1. cubic perovskite F$_3$MgNa: r²SCAN modulus of rigidity (G) 48.4 GPa, E 121 GPa, ν 0.25, ρ 2.95 g/cm³, inverse volume compressibility 79.2 GPa, Ranganathan–Ostoja-Starzewski anisotropy index 0.31; vs measured: F3MgNa (neighborite, Pnma): density 3.058 g/cm³ (X-ray density); F3MgNa (orthorhombic perovskite, Pnma): bulk modulus 75.7 GPa (single crystal, 298 K, adiabatic); F3MgNa (perovskite, Pnma): shear modulus 46.7 GPa (298 K, Voigt-Reuss-Hill average)
2. trigonal AlAs$_3$Ga$_3$P (P3m1), -2% (0001) biaxial strain: PBE0 theoretical E$_g$^dir 2.623 eV
3. rhombohedral Al$_3$GaP$_2$Sb$_2$ (R3m): PBEsol (remark: without LO-TO splitting) highest-frequency Γ mode without LO–TO splitting 425 cm-1
4. monoclinic Al$_2$Ti$_6$Zn (C2/m): r²SCAN average Bader charge of Ti 0.60 e, average Bader charge of Zn -1.20 e, average Bader charge of Al -1.05 e
5. rhombohedral K$_4$Sb$_2$Zn (R$\bar{3}$m): DD-RSH-CAM theoretical E$_g$^dir 1.884 eV
6. monoclinic RhTiV (P2/c), +1.5% (001) biaxial strain: PET-OMAD-S (machine-learned potential) mean atomic volume 14.2 Å³/atom
7. Sr2BiHfO6 (P2_1/c, No. 14): r²SCAN J$_s$ 0.025 T, Fermi-level spin polarization 9 %
8. Nb2CAs MAX phase (P63/mmc): r²SCAN Nb c-axis RMS displacement at 298 K 0.052 Å, r.m.s. amplitude of thermal vibration of Nb transverse to the c-axis at T = 298 K 0.056 Å, C c-axis RMS displacement at 298 K 0.067 Å, r.m.s. amplitude of thermal vibration of C transverse to the c-axis at T = 298 K 0.064 Å, As c-axis RMS displacement at 298 K 0.053 Å, r.m.s. amplitude of thermal vibration of As transverse to the c-axis at T = 298 K 0.059 Å
9. monoclinic Cl$_{12}$Li$_2$Pb$_5$ (C2/m): r2SCAN+rVV10 convex hull distance ΔE$_{hull}$ 50 meV per atom, energy of cohesion 3.37 eV per atom, ρ 4.78 g/cm³, SOC-corrected formation energy -1.469 eV per atom
10. triclinic CuLaO$_8$W$_2$ (P$\bar{1}$): r²SCAN rms displacement u$_{rms}$ of La along [100] at T = 298 K 0.076 Å, rms displacement of La along the b axis at 298 K 0.079 Å, La c-axis RMS displacement at 298 K 0.081 Å, rms displacement u$_{rms}$ of Cu along [100] at T = 298 K 0.079 Å, rms displacement of Cu along the b axis at 298 K 0.137 Å, Cu c-axis RMS displacement at 298 K 0.122 Å
11. primitive-mixed CuAu Cu$_2$S$_4$SnZn: r2SCAN+SOC (remark: The undoped crystal's own electrons and holes change the coefficient by 10 μV/K or more up to 10¹⁸ per cm³ at 300 K, up to 10²⁰ at 600 K and up to 10²⁰ at 900 K, and the second set's often at heavier doping and lower temperature too. Those values, of which some even have their sign reversed, hang on the gap, and on giving electrons and holes the same relaxation time. r2SCAN usually makes a gap too narrow. HSE06 gives these bands a gap of 0.98 eV) σ/τ (undoped, 300 K) 0.044 ×10¹⁸ per Ω m s, σ/τ (undoped, 600 K) 0.80 ×10¹⁸ per Ω m s, σ/τ (undoped, 900 K) 2.8 ×10¹⁸ per Ω m s
12. trigonal IInO$_6$Ra (P312): HSE06 theoretical E$_g$^dir 4.066 eV
13. hexagonal As$_3$In$_3$Y$_{10}$ (P$\bar{6}$2m): r²SCAN theoretical electronic band gap 0.00 eV
14. triclinic O$_{12}$TiV$_7$ (P1): r2SCAN+U bulk-to-shear modulus ratio 2.33, longitudinal acoustic velocity 8.38 km/s, speed of sound (transverse waves) 4.38 km/s, Debye velocity 4.90 km/s, Debye temperature θ$_D$ 673 K, glass limit of κ$_{lat}$ 2.0 W/(m·K)
15. MnO$_2$ (100) (P4$_2$/mnm) with a NiO (100) (Fm$\bar{3}$m) overlayer: r2SCAN+rVV10 with HSE06 band edges barrier height for holes going from NiO to MnO$_2$ -0.02 eV, barrier height for electrons going from MnO$_2$ to NiO 2.83 eV
16. monoclinic AgGaOS (P2$_1$/c): r²SCAN first-neighbor distance r(Ga–O) 1.86 Å, first-neighbor distance r(Ga–S) 2.21 Å, first-neighbor distance r(Ag–S) 2.46 Å
17. α-Cl$_6$W: optB88-vdW mean atomic volume 25.4 Å³/atom; vs measured: volume 25.50 Å³/atom (diffraction)
18. CdSe (100) (F$\bar{4}$3m)/CdZnTe$_2$ (001) (P$\bar{4}$m2) [zincblende (100)] interface, lattice match 4: r2SCAN+rVV10 work of separation 1.60 J/m², shortest interatomic distance across the interface 2.50 Å, dipole-induced energy shift at the interface 0.18 eV
19. hexagonal MoRu$_2$ (P6$_3$/mmc): r²SCAN NN Ru–Ru separation 2.39 Å, NN Mo–Mo separation 2.70 Å
20. orthorhombic AgHS (Aem2): r2SCAN+D3(BJ) (remark: doubtful: it relaxed to a cell whose proportions differ from the given one's by over 8%; without LO-TO splitting) highest-frequency Γ mode without LO–TO splitting 2427 cm-1
21. tetragonal As$_4$Ca$_2$Cu$_3$Zn (P$\bar{4}$m2): r²SCAN plasma frequency 4.63 eV, Fermi velocity v$_F$ (rms) 10.9 ×10⁵ m/s, ρ$_0$ × λ 27.3 ×10⁻¹⁶ Ω m², minimum plasma frequency 0.77 eV, ħω_p (max) 5.64 eV, figure of merit ρλ along the optimal transport axis 18.8 ×10⁻¹⁶ Ω m²
22. cubic CrO$_{12}$Sr$_4$Ta$_3$ (Im$\bar{3}$m): r2SCAN+U 400–700 nm absorption cross section per volume of a sphere in water in the small-particle limit 2.4 μm²/μm³, 700–1350 nm absorption cross section per volume of a sphere in water in the small-particle limit 27 μm²/μm³
23. Ag6S2Se (I4/mmm): HSE06 theoretical electronic band gap 0.00 eV
24. a-Se$_{0.63}$Sb$_{0.32}$Ge$_{0.05}$: r2SCAN+rVV10 (remark: a learned potential made the glass; this method failed its lab check; its conductivities tend to be low) thermal conductivity (Allen-Feldman, 100 K) 0.150 W/(m·K), thermal conductivity (Allen-Feldman, 150 K) 0.159 W/(m·K), thermal conductivity (Allen-Feldman, 200 K) 0.163 W/(m·K), thermal conductivity (Allen-Feldman, 250 K) 0.165 W/(m·K), thermal conductivity (Allen-Feldman, 400 K) 0.167 W/(m·K), thermal conductivity (Allen-Feldman, 500 K) 0.168 W/(m·K)